compound	space group	case	theory	remark	result	experiment
Sc2O3	C2/m	-	DFT-r2SCAN	-	atomic volume 12.1 Å³ per atom	Sc2O3 (Ia-3): volume 11.96 Å³/atom (diffraction)
La2Pt3Al4Si2	Cmmm	-	DFT-r2SCAN	-	stiffness matrix element C44 56.4 GPa; stiffness matrix element C55 45.4 GPa; stiffness matrix element C66 54.5 GPa	-
HgGa2Se2	R-3m	-	r2SCAN and r2SCAN+rVV10	-	high-frequency dielectric constant 7.47; ionic dielectric constant 1.71; real part of the refractive index 2.73; Δn 0.127; below-bandgap Fresnel reflectance 0.216; electronic dipole polarizability 21.5 Å³ per formula unit	-
Ra2CrTaO6	Fm-3m	-	r2SCAN+U	-	average spin moment per Cr atom including induced moments 3 μB	-
Y4Co3C5	C2/m	-	r2SCAN + SOC	-	spin magnetisation 0.06 T	-
ordered GaTe0.5S0.5	P63mc	(0001)-plane biaxial strain: +1.6%	PBEsol+D3(BJ)	-	atomic volume 25.3 Å³ per atom	-
Y2In/GaN(10-10)	-	-	DFT-r2SCAN	-	interface energy E_int -1.24 J m-2	-
Ti3Au5 (110) surface	P4/mmm	slab thickness = 7.2 Å	DFT-PBEsol	-	net spin moment 0.19 Bohr magnetons per atom	-
TiNi6In	P-6m2	-	DFT-r2SCAN	-	3d orbital population per Ti atom (occupied states) 2.9; occupied Ti 3d band center relative to the Fermi level -2.46 eV; 3d orbital population per Ni atom (occupied states) 8.9; occupied Ni 3d band center relative to the Fermi level -1.88 eV; 5s orbital population per In atom (occupied states) 1.2; occupied In 5s band center relative to the Fermi level -7.16 eV	-
Sc3ZnGa2	P-3m1	-	DFT-r2SCAN	-	volume-specific absorption cross-section σ_abs/V of a small sphere in H₂O (400–700 nm) 14 μm²/μm³; volume-specific absorption cross-section σ_abs/V of a small sphere in H₂O (700–1350 nm) 3.1 μm²/μm³	-
KMg4Mn6O15	Im-3m	-	r2SCAN+U	-	shortest Mn–O bond length 1.92 Å; shortest Mg–O bond length 2.08 Å; shortest K–O bond length 3.15 Å	-
Rb(H2SeO3)(HSeO3)	P212121	-	DFT-r2SCAN	-	rubidium electric field gradient (Vzz) 1.86 ×10²¹ V/m²; asymmetry parameter of the electric field gradient at Rb 0.71; absolute value of the nuclear quadrupole coupling constant of rubidium 6.00 MHz; highest Rb NQR frequency 3.24 MHz	-
SrRh5Sb3	Cmcm	-	DFT-r2SCAN	-	perceptual lightness L* 78; CIELAB a* 4; b* 2; C*ab 4	-
Ti3Ru2Pt (101) surface	P4/mmm	slab thickness = 8.8 Å	DFT-PBEsol	-	surface energy per unit area 2.61 J m-2	-
YMg9Cu2	I41/amd	-	DFT-r2SCAN	-	perceptual lightness L* 87; CIELAB a* 3; b* -2; C*ab 4	-
Tl2BeSnTe4	I-42m	-	r2SCAN+rVV10	-	energy above the hull (EAH) 28 meV/atom; cohesive energy 3.08 eV atom⁻¹; D_calc 7.08 g cm⁻³; formation energy with SOC -0.287 eV atom⁻¹	-
ordered Hg0.5Cd0.5Te	Pnma	at T = 300 K	r2SCAN+rVV10	-	50% thermal conductivity accumulation frequency at 100 nm grain size 20 cm⁻¹; 90% thermal conductivity accumulation frequency at 100 nm grain size 49 cm⁻¹	-
SnAu2InSb2	P-4m2	-	PET-OMat-S (machine-learned potential)	without LO-TO splitting	highest optical phonon frequency at Γ 128 cm⁻¹	-
2H-BaNiO3	P63/mmc	niobium atom occupying a nickel lattice site (NbNi), 1 out of 6	PBE0	doubtful: the run may have ended in a false, metastable or unconverged electronic or spin state	computed maximum gap around the Fermi energy 2.274 eV; computed ε(lowest unoccupied) − ε(highest occupied) 0.000 eV	-
Ca3Ag2Ga2	Pbcm	-	DFT-r2SCAN	-	unscreened plasma frequency 2.04 eV; vF,rms 2.89 ×10⁵ m/s; ρλ 36.6 ×10⁻¹⁶ Ω m²; minimum plasma frequency 1.72 eV; maximum plasma frequency 2.28 eV; figure of merit ρλ along the optimal transport axis 31.3 ×10⁻¹⁶ Ω m²	-
Sb2SeS2	R-3m	-	r2SCAN+rVV10 and r2SCAN	-	αe 0.662; binding energy of the electron polaron 15 meV; conduction-band polaron mass 0.24 m_e; mean longitudinal optical phonon energy 25 meV	-
antifluorite Li2Te	Fm-3m	-	DFT-HSE06	-	computed electronic band gap 3.19 eV	-
C6BrI2N3O6	C2	-	rVV10	-	wavenumber of the lowest-lying optical phonon at the Brillouin zone centre (negative if imaginary) 24.95 cm⁻¹	-
CaLaPtSi3	Fmmm	-	DFT-r2SCAN	-	ΔEf -0.99 eV atom⁻¹	-
Ti4GaGe	P-6m2	-	DFT-r2SCAN	the magnetic order is undecided	net spin moment 0.14 Bohr magnetons per atom	-
HfZrRh2P2	R3m	-	DFT-r2SCAN	-	hole effective mass mh* harmonically averaged over directions 0.325 m_e	-
Mg3PtO2(BO3)2	C2/m	n-type carriers	r2SCAN + SOC	The electrons are so heavy that they may hop rather than move in bands, which the calculation assumes	Seebeck coefficient at 900 K and a carrier concentration of 1e+18 cm⁻³ -855 μV K⁻¹; Seebeck coefficient at 900 K and a carrier concentration of 1e+19 cm⁻³ -657 μV K⁻¹; Seebeck coefficient at 900 K and a carrier concentration of 1e+20 cm⁻³ -458 μV K⁻¹; Seebeck coefficient at 900 K and a carrier concentration of 1e+21 cm⁻³ -256 μV K⁻¹	-
CaLaMgTaO6	Pc	-	DFT-r2SCAN	signs depend on the cell's orientation	linear electro-optic coefficient r42 -3.13 pm/V; linear electro-optic coefficient r23 -2.86 pm/V; linear electro-optic coefficient r51 2.45 pm/V; linear electro-optic coefficient r13 2.37 pm/V; linear electro-optic coefficient r11 -1.19 pm/V; linear electro-optic coefficient r31 1.19 pm/V	-
CaNi4B (10-11) surface	P6/mmm	terminated by half a plane of Ca, with Ni beneath	DFT-r2SCAN	-	surface energy per unit area 1.89 J m-2	-
Cs2NaErF6	Fm-3m	-	DFT-HSE06	4f levels left out	computed minimum vertical gap between the valence and conduction bands 9.30 eV	-
CdZnGaAlSbAsS2	P21	-	DFT-r2SCAN	-	ΔEf -0.62 eV atom⁻¹	-
InGaCrF6	C2	-	r2SCAN+U	-	saturation magnetization 0.31 T	-